## NdCuSe2 (neodymium copper selenide) (space group P21/c)
DFT (r2SCAN) results
nearest neighbours (Cu–Se): 2.45 Å
nearest neighbours (Nd–Se): 2.94 Å

## SrZnGa2 intermetallic (space group Pnma)
DFT (r2SCAN) results
mean Bader charge (Sr): 1.36 e
mean Bader charge (Zn): -0.21 e
mean Bader charge (Ga): -0.58 e

## Rb2VS3 (rubidium vanadium sulfide) (space group Cmcm)
r2SCAN+rVV10 results
energy above hull: 27 meV/atom
cohesive energy: 4.01 eV/atom
density: 3.23 g/cm³

## Fr2AuAsCl6 (space group Fm-3m)
hybrid DFT (HSE06) results
theoretical least direct gap: 2.24 eV
theoretical band gap with spin-orbit coupling: 0.72 eV
theoretical least direct gap with spin-orbit coupling: 2.14 eV

## strontium magnesium pyrophosphate (space group P21/c)
DFT (r2SCAN) results
electron mass (at 33° from the normal to the bc plane): 0.48 m_e
electron mass (across that direction): 0.50 m_e

## CdSe (space group P42/mnm)
SCAN results
volume: 30.1 Å³ per atom
experimental value: CdSe (P63mc): volume = 28.05 Å³/atom (diffraction)

## Cd2HgZnTe4 (space group Pm)
MACE-MPA-0 (machine-learned potential) results
lowest optical phonon at the zone centre (negative if imaginary): 23.33 cm⁻¹

## BeO(11-20) [P63mc]/GdNbO4(110) [C2/c]
r2SCAN+rVV10 results
work of separation: 1.07 J/m²
shortest distance across: 1.62 Å
interface dipole: 1.73 eV

## Mn2CoGa intermetallic (space group F-43m), under biaxial strain of +2.4% in the (111) plane
DFT-PBEsol results
remark: doubtful
volume: 11.8 Å³ per atom

## Rb3NaPu2O9 (space group P-3m1)
r2SCAN+U results
volume: 16.0 Å³ per atom

## Y6C2S (space group C2/m)
DFT (r2SCAN) results
remark: metallic, and in good metals electrons carry most of the heat
bulk over shear modulus: 1.85
longitudinal sound speed: 4.96 km/s
transverse sound speed: 2.78 km/s
mean sound speed: 3.09 km/s
Debye temperature: 319 K
minimum lattice thermal conductivity: 0.70 W/(m K)

## LaNi2Pt (space group R-3m)
DFT (r2SCAN) results
field gradient's asymmetry (La): 0.00
field gradient Vzz (Ni): 4.90 ×10²¹ V/m²
field gradient's asymmetry (Ni): 0.00